First-principles data

[DFT-r2SCAN] TaVC2 (R-3m): lattice vibrational entropy at 50 K = 3.6 J/(mol K), lattice vibrational entropy at 100 K = 17.2 J/(mol K), lattice vibrational entropy at 200 K = 46.0 J/(mol K), lattice vibrational entropy at 298 K = 71.6 J/(mol K), lattice vibrational entropy at 600 K = 129.2 J/(mol K), lattice vibrational entropy at 1000 K = 177.2 J/(mol K)
[DFT-r2SCAN] La2CuP2O (No. 12): lattice vibrational entropy at 50 K = 16.2 J/(mol K), lattice vibrational entropy at 100 K = 57.0 J/(mol K), lattice vibrational entropy at 200 K = 129.0 J/(mol K), lattice vibrational entropy at 298 K = 180.6 J/(mol K), lattice vibrational entropy at 600 K = 280.2 J/(mol K), lattice vibrational entropy at 1000 K = 355.2 J/(mol K)
[r2SCAN+rVV10] alpha-GeTe (No. 160): lattice vibrational entropy at 50 K = 14.8 J/(mol K), lattice vibrational entropy at 100 K = 38.2 J/(mol K), lattice vibrational entropy at 200 K = 69.2 J/(mol K), lattice vibrational entropy at 298 K = 88.4 J/(mol K), lattice vibrational entropy at 600 K = 122.8 J/(mol K), lattice vibrational entropy at 1000 K = 148.2 J/(mol K); vs measured: standard entropy = 91.1 J/(mol K) (298 K)
[DFT-r2SCAN] schafarzikite-type ZnSb2O4: lattice vibrational entropy at 50 K = 20.3 J/(mol K), lattice vibrational entropy at 100 K = 57.4 J/(mol K), lattice vibrational entropy at 200 K = 123.2 J/(mol K), lattice vibrational entropy at 298 K = 174.3 J/(mol K), lattice vibrational entropy at 600 K = 282.8 J/(mol K), lattice vibrational entropy at 1000 K = 368.2 J/(mol K)